- hexagonal Ti₂CuAg₃ (P6̄m2, hexagonal), +0.75% biaxial strain parallel to (112̄0): PBEsol+DMFT electronic heat capacity coefficient γ 14.304 mJ/(mol K²)
- A15 Ti₃Ir, +0.75% uniaxial strain parallel to [110]: PBEsol+DMFT electronic heat capacity coefficient γ 13.680 mJ/(mol K²); vs experiment: Ti3Ir (Pm-3n): Sommerfeld coefficient = 22.48 mJ/(mol K²) (from the heat capacity, on a polycrystal)